Cd2ZnSe2S (space group Cmc21), Fe on Zn's site, in the growth that favours it most
functional: r2SCAN+rVV10 with HSE06 band edges
formation energy in the +1 charge state with the Fermi level at the valence band maximum: -0.69 eV
formation energy in the 0 charge state with the Fermi level at the valence band maximum: 0.24 eV
formation energy in the -1 charge state with the Fermi level at the valence band maximum: 2.78 eV

ZrTe3(001)/Zn2SnO4(001) [spinel (100)] stack
functional: r2SCAN+rVV10 with HSE06 band edges
remark: this method failed a lab check: a barrier's change between two metals on one substrate
n-type SBH: 1.32 eV
p-type SBH: 1.50 eV

monoclinic HgO8PuTe2 (space group C2/m)
functional: r2SCAN+rVV10 shifted to the HSE06 gap
refractive index at 589 nm for light polarized almost perpendicular to the bc plane: 2.09
n (E ∥ b, λ = 589 nm): 2.11
refractive index (589 nm, 8° from c): 2.21

rhombohedral Mg2SeTe (space group R-3m)
functional: GLLB-SC
hole conductivity effective mass (directional harmonic mean): 0.364 m_0

Tl3Pt on amorphous Al2O3
functional: DFT (r2SCAN)
remark: a learned potential made the glass
vacuum work function of the electrode cleaved from the insulator: 3.504 eV
unrelaxed work of separation: 0.375 J m⁻²

orthorhombic Cr3Se2Te (space group Cmcm)
functional: PBEsol+DMFT at 600 K with a fixed double counting, paramagnetic
band gap of the paramagnetic state from DMFT: 0.0 eV
maximum DMFT instantaneous local moment √⟨m_z²⟩: 4.15 μ_B
DMFT long-time local moment along one axis in the paramagnetic state, maximum over sites: 4.02 μ_B

orthorhombic AuCa4Pd3 (space group Pmm2)
functional: DFT (r2SCAN)
ρ × λ (worst axis): 26.0 ×10⁻¹⁶ Ω m²

Be26Si3P16 (space group C222)
functional: DFT (r2SCAN)
G: 79 GPa
elastic modulus: 186 GPa

chalcostibite copper antimony disulfide
functional: PBE0
calculated direct band gap: 2.33 eV
experiment: smallest direct gap = 1.45 eV (powder, diffuse reflectance)

Sc5As4S (space group Immm)
functional: DFT (r2SCAN)
C44: 52.8 GPa
C55: 86.7 GPa
C66: 53.5 GPa

cubic HfTaV4 (space group F-43m)
functional: DFT (r2SCAN)
Hf atomic magnetic moment μ(Hf): 0.09 μ_B
V atomic magnetic moment μ(V): 0.30 μ_B

orthorhombic GaMg3Rh3 (space group Cmmm)
functional: DFT (r2SCAN)
absorptive part of the interband relative permittivity at 3 eV: 9.5
absorptive part of the interband relative permittivity at 5 eV: 7.0

tetragonal Al2As2Br2GaLi3Te2 (space group P-4m2)
functional: r2SCAN+rVV10
formation energy per atom: -1.00 eV atom⁻¹

monoclinic Hf2S3Se (space group Pm), -1.5% biaxial strain in the (100) plane
functional: HSE06+D3
calculated band-gap energy: 1.30 eV

a-SiOxNy (O:N = 89:11)
functional: r2SCAN+rVV10
remark: a learned potential made the glass; the cells have voids
mean Born effective charge (BEC) on nitrogen atoms: -1.86 e
mean Born effective charge (BEC) on oxygen atoms: -1.66 e
mean Born effective charge (BEC) on silicon atoms: 3.20 e

monoclinic Ba4IrSe (space group C2/m)
functional: r2SCAN+rVV10
mean interband ε″ (800–2500 nm): 11

NaGdMgWO6 (space group P21), at 600 K
functional: DFT (r2SCAN)
upper cut-off frequency enclosing 50% of the integrated spectral thermal conductivity κ(ω): 53 cm⁻¹
upper cut-off frequency enclosing 90% of the integrated spectral thermal conductivity κ(ω): 157 cm⁻¹

monoclinic bismuth orthoborate (BiBO3) (space group P2_1/c)
functional: r2SCAN shifted to the HSE06 gap with spin–orbit coupling
n(0): 2.07
ε∞: 4.29
n at 589 nm: 2.14
Δn(λ → ∞): 0.084
Δn at 589 nm: 0.090
reciprocal dispersive power: 22

cubic Cr3Mo5 (space group Im-3m)
functional: SevenNet-l3i5 (machine-learned potential)
Hill shear modulus: 44.31 GPa
Young's modulus (Voigt–Reuss–Hill average): 124.9 GPa
stiffness matrix element C11: 291.9 GPa
stiffness matrix element C12: 199.7 GPa
stiffness matrix element C44: 43.17 GPa
isotropic Poisson ratio (VRH): 0.410

a-In0.14Ge0.4Se0.46
functional: r2SCAN+rVV10
remark: a learned potential made the glass
harmonic cV at 500 K: 0.301 J/g·K
harmonic cV at 600 K: 0.303 J/g·K

tetragonal Al2CaIrPt (space group P4/nmm)
functional: DFT (r2SCAN)
3d-projected local density of states at the Fermi level per eV per calcium atom: 0.25
5d-projected local density of states at the Fermi level per eV per iridium atom: 0.25
5d-projected local density of states at the Fermi level per eV per platinum atom: 0.19
3p-projected local density of states at the Fermi level per eV per aluminum atom: 0.39

orthorhombic AuNb5 (space group Cmmm)
functional: DFT (r2SCAN)
mean atomic volume: 17.8 A^3/atom

C8H15AlN4O8P2 (space group P-1)
functional: r2SCAN+rVV10
energy offset between the first and second valence bands: 0.10 eV

orthorhombic Al3TaV4 (space group Pmmm)
functional: r2SCAN with spin–orbit coupling
μ_orb of Ta (spins ∥ b): -0.024 μ_B